The first electron affinity is 0.31 eV for yttrium and 0.43 eV for zirconium.